DFT-r2SCAN predicts that a neutral O monovacancy in calcium lanthanum copper oxide CaLa2Cu2O6 (I4/mmm) (site 8g at 0 0.5 0.08, O-rich) has an unrelaxed formation energy E_f of 3.59 eV and a change in net magnetic moment of 0.0 μ_B.
DFT-HSE06 predicts that antisite Co on the Sb sublattice in CoSbS3 (Pnma) has an acceptor ionization energy (0/−1) of 0.05 eV, a (0/−1) thermodynamic transition level below the conduction band edge of 1.01 eV, a (−1/−2) thermodynamic transition level above the valence band edge of 0.75 eV and a (−1/−2) thermodynamic transition level below the conduction band edge of 0.30 eV.
DFT-r2SCAN gives Yb2AgAuIn4 intermetallic (Amm2) (+3% uniaxial strain along [010]) an E_strained − E_unstrained of 4.784 meV per atom and a tension-positive uniaxial stress of 2.301 GPa.
DFT-r2SCAN predicts that the (001) surface of LiMg2Cr8GaC4 (Ama2) has a surface energy γ of 1.4 J m-2.
DFT (LDA) gives PdIn2 (Fm-3m) (remark: doubtful) an electronic density of states near the Fermi level (within about 0.4 eV) of 0.327 states/eV per atom.
DFT-r2SCAN gives BaAg2Al6 intermetallic (P4/mmm) a bulk modulus K of 64 GPa.
DFT-PBEsol predicts that the strontium tantalum oxide Sr2Ta2O7 (C2/m) has an atomic volume of 18 Å³ per atom. When Sr2Ta2O7 (Cmc21) is measured, the volume is 13.84 Å³/atom (diffraction).
DFT-r2SCAN gives ScGeAsTe4 (Pnma) (temperature: 300) a phonon thermal conductivity κ_ph in the direction where it is highest, from the Boltzmann equation with r2SCAN at 300 K of 2.38 W m-1 K-1, an isotopically pure average lattice thermal conductivity at 300 K (r2SCAN, BTE) of 1.41 W m-1 K-1, a r2SCAN BTE 4ph share of heat-carrying phonon scattering at T = 300 K of 11.5 %, a mean free path above which phonons carry half of the heat at 300 K (Boltzmann transport, r²SCAN) of 13.6 nm, a lattice thermal conductivity along the a axis at 300 K from the Boltzmann transport equation with r2SCAN of 0.75 W m-1 K-1 and a BTE-calculated b-direction phonon thermal conductivity κ_ph at 300 K in r2SCAN of 2.38 W m-1 K-1.